Calculated properties

compound & symmetry & case & theory & remark & result & experiment \\
\hline
Ti₄Na₅Rb₃O₁₂ & Cm & gap: G0W0 & the Bethe-Salpeter equation (on r2SCAN's bands) & - & BSE binding energy of the lowest singlet exciton 1.791 eV; E(first bright exciton) − E(S1) 0.000 meV; energy spacing from the lowest singlet exciton (S1) to the first nondark one 0.000 meV; total oscillator strength per unit volume of the lowest-energy bright exciton 0.15 per nm³; oscillator strength f of the lowest-energy bright exciton, maximized over light polarization 0.4 per nm³; energy of the lowest singlet exciton relative to the lowest triplet 58.8 meV & - \\
Al₄RhLa & Pmma & no spin & r²SCAN & - & enthalpy of formation -0.73 eV per atom & - \\
Fe₂SrN₃ & Cmc2₁ & - & r²SCAN & - & D_calc 5.12 g/cm3; cohesive energy per atom 4.66 eV per atom; density of states at the Fermi level 0.449 per eV per atom & - \\
full-Heusler AuBa₂Sb & - & - & r2SCAN+rVV10 & - & G 19.4 GPa; tensile modulus 49.6 GPa & - \\
Pt₃Cu₂S₄ & P2₁/c & - & r2SCAN+rVV10 & - & D_calc 9.26 g/cm3; energy relative to competing phases 8 meV per atom; cohesive energy per atom 4.74 eV per atom & - \\
Fe3CoB8 & Pm & - & r²SCAN & - & D_calc 6.09 g/cm3; energy relative to competing phases 75 meV per atom; cohesive energy per atom 5.79 eV per atom; density of states at the Fermi level 0.23 per eV per atom & - \\
SrRaCs₂I₆ & P2₁/c & - & r2SCAN+rVV10 & - & D_calc 4.34 g/cm3; energy relative to competing phases 44 meV per atom; cohesive energy per atom 3.28 eV per atom & - \\
Ga4AlN5 & I-4m2 & - & GGA-PBEsol & - & calculated energy gap 1.89 eV & Al0.2Ga0.8N (alloy, P63mc): optical gap 3.88 eV (film, n-type, on sapphire, from transmission cut-off near 320 nm, nominal composition, optical transmission) \\
FeZrCl6 & C2/c & - & r2SCAN+U & the magnetic order is undecided & maximum local magnetic moment 3.62 Bohr magnetons; saturation magnetic polarisation Js 0.22 T; E(lowest non-FM order) − E(FM) 0.0 meV per magnetic atom & - \\
CoTa₂ & I4/mcm & - & GGA-PBE & - & volume 15.6 Å^3/atom & volume 15.49 Å³/atom (diffraction) \\
Zn₃Si₂S₇ & C222₁ & - & r²SCAN & - & D_calc 3.17 g/cm3; energy relative to competing phases 12 meV per atom; cohesive energy per atom 3.73 eV per atom & - \\
Tl₃OBr & Pmma & - & r2SCAN+rVV10 & - & D_calc 8.87 g/cm3; energy relative to competing phases 17 meV per atom; cohesive energy per atom 3.05 eV per atom & - \\